Computed values

crystal, space group, system, theory, V/N [Å^3/atom], lab value
MgZrIn2, #65, -, r²SCAN, 22.0, -
SrSc2Se4, #227, -, GGA-PBEsol, 28.1, -
SrLa3Ni8, R3m, -, r²SCAN, 16.3, -
Ni2CuAl, #47, -, r²SCAN, 11.3, -
Ti3Ni3N, #227, -, r²SCAN, 11.8, -
C18H4Cl4As4S4, #2, -1.5% strain applied along the [001] axis, rVV10, 15.8, -
TaRuFeTl, #216, -, GGA-PBEsol, 15.2, -
LiInO2, #166, -, r2SCAN+rVV10, 10.8, -
La2Mg2Ni15, #166, -, r²SCAN, 13.3, -
LaFeGe2O7, #14, -, r2SCAN+U, 13.0, -
scheelite-type NaReO4, -, -, HSE, 14.5, -
BiInSe2, R-3m, -, r2SCAN+rVV10, 28.1, -
HfTe2, P63mc, at 4.5 GPa, r2SCAN+D3(BJ), 27.7, -
Co2PtPd, #123, -1% strain applied along the [001] axis, EAM (force field), 13.0, -
MgNi2TaO6, #146, -, r²SCAN, 10.2, -
NiPd2Zn, #139, -, r²SCAN, 13.4, -
Cu6GeWS8, #216, -, r²SCAN, 18.9, Cu6GeWS8 (P63mc): volume 18.98 Å³/atom (diffraction)
SBr, #41, at 6 gigapascals, r2SCAN+D3(BJ), 22.3, SBr (Aea2) at ambient pressure: volume 30.02 Å³/atom (diffraction)
Ag4Al5, #2, -, r²SCAN, 16.4, -
Sr2RhIrAl4, #38, -, r²SCAN, 22.1, -
HfCoGa2, #107, -, r²SCAN, 14.8, volume 15.17 Å³/atom (diffraction)
Ti4Ru5Al, P4/mmm, -2.4% uniaxial strain along [100], GGA-PBEsol, 13.7, -
Pd2PtAl2, #36, -, r²SCAN, 14.7, -
Mg2Cd2ZnSe5, Cm, -, GGA-PBEsol, 26.2, -